Simulation summary

| Formula | Symmetry | Case | Theory | Result | experiment |
|---|---|---|---|---|---|
| wurtzite ZnTe | - | - | r2SCAN | unit-cell parameter a 4.312 Å; unit cell dimension c 7.101 Å; mass per unit volume 5.605 g/cm^3; mean nearest-neighbour (NN) spacing 2.647 Å; shortest Zn–X distance (X in the first shell) 2.647 Å; longest Zn–X distance (X = first-shell neighbor) 2.652 Å | a = 4.31, c = 7.09 Å (hexagonal high-temperature form, high-temperature form, above 430 C); ZnTe (zincblende, F-43m): density = 5.636 g/cm³ |
| Cd1 F6 In2 Zn1 | P4/mmm, tetragonal | at 3 GPa | HSE06 | unit-cell parameter a 4.286 Å; unit cell dimension c 8.440 Å; mass per unit volume 5.585 g/cm^3; mean nearest-neighbour (NN) spacing 2.240 Å; average distance from the In site to its 12 nearest neighbors 3.016 Å | - |
| B2 Fe2 O5 | P-1, triclinic | - | r2SCAN+U | unit-cell parameter a 3.265 Å; lattice parameter b 6.134 Å; unit cell dimension c 9.395 Å; unit cell angle ∠(b, c) 104.11 °; unit cell parameter beta 90.67 °; lattice angle γ 91.83 ° | a = 3.239, b = 6.168, c = 9.387 Å (single crystal, single-crystal X-ray diffraction, on the paper's own axes) |
| Ag3 Y4 Zn1 | P4/mmm, tetragonal | +2% biaxial strain in the (001) plane | r2SCAN | unit-cell parameter a 3.680 Å; unit cell dimension c 14.15 Å; mass per unit volume 6.453 g/cm^3; mean nearest-neighbour (NN) spacing 3.138 Å; shortest Y–X distance (X in the first shell) 3.114 Å; longest Y–X distance (X = first-shell neighbor) 3.680 Å | - |